DFT results

When Au4CaSb (F-43m) is calculated with PET-OMat-S (machine-learned potential), the B0 is 91 GPa. When Ba5Sb9 (Fdd2) is calculated with r2SCAN+rVV10, the DOS at EF with SOC is 0.29 per eV per atom. We ran revPBE on VAgCs2S4 (Fddd) and found that its formation enthalpy is -0.99 eV atom⁻¹. When Cr2O3 (R-3c) is calculated with r2SCAN+U, the E_above_hull is 0.0 meV atom⁻¹ and the ρ is 5.20 g/cm3. Experiment gives it a density of 5.21 g/cm³ (corundum). When Al3GaZn4Ca2 (P-4m2) is calculated with DFT (r2SCAN), the real part of the dielectric function at 633 nm is 1.2 and the imaginary part of the relative permittivity at 633 nm is 24. When rock salt GaTe (Fm-3m) is calculated with OFR2, the average volume per atom is 24.3 Å^3/atom. In the lab, GaTe (C2/m) shows a volume of 29.94 Å³/atom (diffraction). We ran r2SCAN + spin-orbit coupling on cubic perovskite PbRbCl3 (Pm-3m) and found that its valence-band spin splitting Δv is 0.00 meV, its spin-splitting parameter α of the valence band is 0.00 eV Å, its ΔSO (conduction band) is 1.73 eV, its spin splitting of the conduction band is 0.00 meV and its spin-splitting parameter α of the conduction band is 0.00 eV Å. When Pt6Ge2Si (P-62m) is calculated with DFT (r2SCAN), the Ge-site Vzz is 8.04 ×10²¹ V/m², the (Vxx − Vyy)/Vzz at the Ge site is 0.00, the size of the Ge NMR quadrupolar coupling CQ is 38.1 MHz, the highest Ge NQR frequency is 6.35 MHz and the (Vxx − Vyy)/Vzz at the Si site is 0.00.